formula & symmetry & system & expt. & functional & result \\
\hline
SnCu2CdTe3Se & No. 8 & - & - & HSEsol & computed direct band gap 0.674 eV \\
BiZn3I3 & No. 6 & with the lattice vectors of Zn3SbI3 & - & MS-PBEl & computed direct band gap 0.463 eV \\
montroydite (HgO) & - & under uniaxial strain of -1.5% in the [100] direction & - & LDA & computed direct band gap 1.478 eV \\
Ga4InP5 & No. 119 & - & - & PBEsol & computed direct band gap 1.308 eV \\
CuBaO4 & No. 2 & - & - & DD-r2SCANH & computed direct band gap 2.649 eV \\
Hg2Mg2Se3Te & No. 160 & +1% equibiaxial strain in (11-20) & - & r2SCAN+SOC & computed direct band gap 0.184 eV \\
InAgTeS & No. 24 & +2% strain along the [100] axis, no transverse cell relaxation & - & HSE06@PBE & computed direct band gap 1.032 eV \\
Zr2Hg3Cs2S8 & No. 2 & - & - & HSE12s & computed direct band gap 3.150 eV \\
BiZn3Sr3As2H3 & No. 146 & under an applied pressure of 10 GPa & - & DD-r2SCANH & computed direct band gap 2.277 eV \\
YAgSe2 & C2/m & +1% biaxial strain in the (010) plane, other dimensions held & - & HSE12 & computed direct band gap 3.002 eV \\
(100)-oriented AlInCu2Te4 surface & No. 82 & 12.2 Å thin film & - & HSE06 & computed direct band gap 1.787 eV \\
In2GaN3 & No. 44 & - & - & TASK & computed direct band gap 0.837 eV \\
Ti2Sc2O7 & No. 227 & under an applied pressure of 16 GPa & - & DD-r2SCANH & computed direct band gap 4.176 eV \\
stishovite (SiO2) & P42/mnm & -3% uniaxial strain along [100] & unstrained SiO2 (P42/mnm): optical gap 8.75 eV (single crystal, 290 K, optical absorption threshold) & SCAN & computed direct band gap 6.694 eV \\
Sn2BaRb2Se4 & No. 12 & - & - & PBEsol & computed direct band gap 0.719 eV \\
GeS2 & No. 122 & +2% (100) biaxial strain, out-of-plane dimension fixed & - & HSE06 & computed direct band gap 3.807 eV; energy relative to the unstrained structure 3.784 meV atom⁻¹; average in-plane stress (tensile positive) 1.179 GPa \\